When hafnium oxysulfide (P213) is calculated with PBEsol, the second-order elastic constant C44 is 63.85 GPa, the Poisson's ratio (Hill) is 0.323, the longitudinal wave velocity of the polycrystalline aggregate is 5.296 km/s, the transverse acoustic velocity vT in polycrystalline form is 2.706 km/s and the Debye temperature from elastic constants is 367.0 K.
When TiSe2 (I41/amd) is calculated with PBEsol (remark: without LO-TO splitting), the highest-frequency Γ mode without LO–TO splitting is 235 1/cm.
When disodium tungstate (C2/c) is calculated with PBE0, the magnetic moment per atom is 0.0 μB per atom.
We ran r²SCAN on HfZrAlN3 (I4mm) and found that its E_f is -1.6 eV/atom.
We ran r²SCAN on Ag1 Au4 (I4/m) and found that its magnetic moment per atom is 0.0 μB per atom.
We ran r²SCAN on chalcopyrite lithium indium sulfide and found that its calculated minimum direct energy gap is 2.71 eV. Experiment gives LiInS2 (Pna21) a band gap of 3.6 eV.
We ran HSE06 on I1 La1 O2 Sr1 (Cmcm) and found that its E_f is -2.9 eV/atom.
We ran HSE06 on lanthanum metaphosphate (P21/c) and found that its calculated minimum direct energy gap is 7.63 eV.
When anti-PbCl2-type rubidium sulphide is calculated with r2SCAN+rVV10, the density is 3.30 g/cm^3 and the atomization energy per atom is 2.81 eV/atom. When Rb2S (Fm-3m) is measured, the density is 2.912 g/cm³ (given as specific gravity) and the cohesive energy is 2.75 eV per atom (heats of formation).
When Co2 La1 Se2 (I4/mmm) is calculated with r²SCAN, the E_f is -0.8 eV/atom.
We ran r²SCAN on Au1 Ba2 Tl1 (Fm-3m) and found that its E_f is -0.6 eV/atom.
When In3AsSe3 (Cmc21) is calculated with r2SCAN+rVV10, the mh* along the heaviest direction is 4.88 m₀, the energy separation between the highest and second-highest valence bands at the VBM k-point is 0.20 eV, the closest approach in energy of the next band to the lowest conduction band in the vicinity of the CBM is 1.00 eV and the smallest energy separation to the next band among states near the valence band maximum is 0.12 eV.
When an interstitial H atom in Pb1 Se2 Sr1 (R-3m) is calculated with the study of a defect (r2SCAN+rVV10, against HSE06's band edges), the formation energy of the defect with the Fermi level at mid-gap, under growth conditions that favour it is 1.89 eV and the formation energy of H_i⁺ at the VBM is 0.84 eV.
When Th3P4-type Th3Sb4 is calculated with PBEsol, the PBEsol orientation-averaged coefficient of linear thermal expansion α at 300 K in the full quasiharmonic approximation is 9.3 10⁻⁶/K and the degree of cancellation of the positive part of the thermal expansion by negative-γ phonon modes at 300 K with the PBEsol functional is 0.0 %.
When Mn6Pt9Ga4 (P-4m2) is calculated with r²SCAN (remark: the magnetic order is undecided), the magnetic moment per atom is 0.0 μB per atom.
We ran PBE+D3 on a N-for-O substitution (site 2 of 5) in ordered Ge0.5Si0.5O2 (C2) (6.25% N doping) and found that its calculated largest eigenvalue gap in the neighborhood of the Fermi level is 1.787 eV and its calculated energy gap between occupied and unoccupied states is 1.150 eV.
When B2 K1 Nb1 O6 (Pna21) is calculated with r2SCAN+rVV10, the magnetic moment per atom is 0.0 μB per atom.
We ran SevenNet-l3i5 (machine-learned potential) on Ge1 Pt1 Zr1 (F-43m) (-2% uniaxial strain parallel to [110]) and found that its lowest zone-centre optic mode frequency (negative when imaginary) is 168.1 1/cm.
When Cu1 K1 Na2 O2 (I4mm) (external pressure of 4 GPa) is calculated with LDA, the volume per atom is 14 Å^3/atom.
When Hf2 O6 Ra1 Sr1 (Cmcm) is calculated with PBEsol, the optical permittivity ε_opt is 4.67, the lowest optical phonon frequency ω_opt(Γ) is 52 1/cm, the highest optical phonon frequency for q → 0 including the nonanalytic term is 800 1/cm and the mean polar phonon frequency is 85 1/cm.
When ordered Ge0.75Si0.25 (P-4m2) is calculated with PBEsol (remark: doubtful: the gap is so narrow that the bands may be inverted), the electron effective mass is 0.10 m₀.
When beryllium telluride (F-43m) is calculated with GW (G₀W₀@PBEsol), the calculated energy band gap is 2.7 eV. As measured, it has a band gap of 2.8 eV (indirect).
When Na3SF (Pm-3m) is calculated with the Bethe-Salpeter equation (on r2SCAN's bands), the Eb^BSE (lowest singlet exciton) is 0.539 eV, the energy separation from S1 to the first bright excitonic state is 0.000 meV, the total oscillator strength density of the lowest-lying bright exciton is 5.26 per nm³ and the singlet–triplet energy gap ΔEST is 128.5 meV.
We ran HSE06 on titanium orthosilicate (Cmmm) (+1.6% equibiaxial strain in (010), other strain components zero) and found that its calculated smallest direct gap is 2.595 eV.
When zinc-blende CdTe (F-43m) (-2% biaxial strain in the (001) plane) is calculated with Stillinger-Weber (force field) (remark: without LO-TO splitting), the highest-frequency Γ mode without LO–TO splitting is 173 1/cm. When unstrained CdTe (F-43m) is measured, the highest zone-centre phonon is 141 cm⁻¹ (Raman scattering).
We ran r²SCAN on CaCu5-type YFe5 and found that its E_f is 0.0 eV/atom.
We ran r2SCAN+rVV10 on Be6 F30 Ge1 K8 Li6 (P3) (remark: without LO-TO splitting) and found that its highest-frequency Γ mode without LO–TO splitting is 909 1/cm.
We ran HSE06 on Ba3FeRuO7 (I4mm) and found that its Eg (HSE06) is 0.28 eV.
We ran PBEsol on Mg1 Na1 P3 Zn3 (R3m) and found that its minimum directional electron effective mass is 0.34 m₀, its m*e along the heaviest axis is 0.46 m₀, its electron density-of-states effective mass is 0.82 m₀, its CB to CB+1 separation ΔE at the CBM k-point is 0.35 eV, its closest approach in energy of the next band to the lowest conduction band in the vicinity of the CBM is 0.16 eV and its hole effective mass in the lightest direction is 0.40 m₀.
When AgTaCl7 (P21/m) is calculated with r2SCAN+rVV10, the density is 3.77 g/cm^3, the energy above the convex hull of competing phases is 30 meV/atom and the atomization energy per atom is 3.56 eV/atom.
When Mn2Fe2Co3Ni (P4/mmm) is calculated with r²SCAN, the density is 8.07 g/cm^3, the energy above the convex hull of competing phases is -11 meV/atom, the atomization energy per atom is 4.58 eV/atom and the electronic DOS g(EF) is 0.15 per eV per atom.
We ran HSE06@PBE on Ca1 Mg1 S2 (P4/mmm) and found that its calculated energy band gap is 3.2 eV.